DFT results

Within hybrid DFT (HSE06), monoclinic Cs2PuI2Cl4 [C2/m] is found to have a calculated smallest direct gap of 2.04 eV.

cubic HfIrCo4 [F-43m] was studied in SevenNet-l3i5 (machine-learned potential), where its minimum optical phonon frequency ω_min at the Γ point (imaginary modes negative) equals 74.31 1/cm.

Sc2Hf2Sn2C [I4/mmm] was studied in DFT (r2SCAN), where its D(E_F) equals 0.71 per eV per atom.

tetragonal Hf3ZrCN3 [I4mm] was studied in PET-OMat-S (machine-learned potential) (remark: without LO-TO splitting), where its highest optical phonon frequency at Γ equals 595 1/cm.

A H interstitial (H_i) in rhombohedral Ba2SrTeO6 [R-3] was studied in hybrid DFT (HSE06), where its (-/+) level relative to the valence band maximum equals 3.87 eV and its (-/+) level's depth below the conduction band minimum equals 1.41 eV.

tetragonal dicobalt boride (Co2B) [I4/mcm] was studied in DFT (r2SCAN), where its average linear thermal expansion coefficient at 100 K equals 4.1 ppm/K, its average linear thermal expansion coefficient at 200 K equals 7.9 ppm/K, its average linear thermal expansion coefficient at room temperature equals 9.5 ppm/K, its average linear thermal expansion coefficient at 400 K equals 10.2 ppm/K, its average linear thermal expansion coefficient at 500 K equals 10.6 ppm/K and its average linear thermal expansion coefficient at 700 K equals 10.9 ppm/K.

Te2O3F3 [R-3] was studied in r2SCAN+rVV10, where its E above hull equals 75 meV per atom, its energy of cohesion equals 3.61 eV/atom, its ρ equals 5.01 g cm⁻³ and its formation energy per atom including spin-orbit coupling equals -1.562 eV/atom.

ZnTe [P6422] (-3% biaxial strain in the (10-10) plane) was studied in MACE-MPA-0 (machine-learned potential), where its cell volume per atom equals 25.7 A^3/atom. Experiment gives unstrained ZnTe (F-43m) a volume of 28.08 Å³/atom (diffraction).

Within r2SCAN+rVV10 with HSE06 band edges, the aluminum phosphide (110)/tin monosulfide (100) heterojunction is found to have a valence band offset (film relative to the substrate) of -0.478 eV and a conduction band offset (film relative to the substrate) of 0.558 eV.

Within hybrid DFT (HSE06), a random alloy of Sr2V0.75Ru0.25O4 [I4/mmm] (remark: One of its two starts of the spins gave no result, and may have been far lower, so its energies are only upper limits) is found to have a calculated band gap of 1.92 eV.

orthorhombic CrNi2B4 [Immm] was studied in DFT (r2SCAN), where its ħω_p equals 2.63 eV, its Fermi-surface rms average of v_F equals 2.45 ×10⁵ m/s, its electrical resistivity times electron MFP equals 21.0 ×10⁻¹⁶ Ω m², its lowest plasma frequency ω_p equals 2.16 eV, its maximum Drude plasma frequency equals 3.00 eV and its product of resistivity and electron mean free path along the most favourable axis equals 17.3 ×10⁻¹⁶ Ω m².

Within r2SCAN+rVV10 with HSE06 band edges, a Mn substitutional on B (MnB) in h-boron nitride (at the chemical potential limit most favorable to the defect) is found to have a ΔE_f(q = +2) with the Fermi energy at the VBM of 1.73 eV, a ΔE_f(q = +1) with the Fermi energy at the VBM of 1.69 eV, a ΔE_f(q = 0) with the Fermi energy at the VBM of 3.88 eV, a ΔE_f(q = -1) with the Fermi energy at the VBM of 7.42 eV and a ΔE_f(q = -2) with the Fermi energy at the VBM of 12.76 eV.

melt-quenched amorphous 57.9MgO–22.4Al2O3–9.2B2O3–10.5SiO2 (mol%) was studied in r2SCAN+rVV10 (remark: a learned potential made the glass), where its harmonic vibrational heat capacity per unit mass at 100 K equals 0.267 kJ/(kg K), its harmonic vibrational heat capacity per unit mass at 150 K equals 0.455 kJ/(kg K), its harmonic vibrational heat capacity per unit mass at 200 K equals 0.613 kJ/(kg K), its harmonic vibrational heat capacity per unit mass at 250 K equals 0.741 kJ/(kg K), its harmonic vibrational heat capacity per unit mass at room temperature equals 0.841 kJ/(kg K) and its harmonic vibrational heat capacity per unit mass at 400 K equals 0.981 kJ/(kg K).

orthorhombic PaRuB4 [Cmmm] was studied in DFT (r2SCAN), where its interband ε_2 averaged over 800–2500 nm equals 29.

tetragonal Zn12Sn [I4/mmm] was studied in DFT (r2SCAN), where its real part of the dielectric function at 633 nm equals -43 and its imaginary permittivity ε″ at 633 nm equals 27.

Within hybrid DFT (HSE06), a W substitutional on Cr (WCr) in tetragonal CrAl3 [I4/mmm] (1 out of 8) is found to have a D(E) averaged from about 0.4 eV below to about 0.4 eV above E_F of 0.216 states/eV per atom, a degree of spin polarisation around E_F of -8.52 %, a net spin magnetisation per cell of 1.388 μB and a maximum site-projected spin moment of 3.564 μB.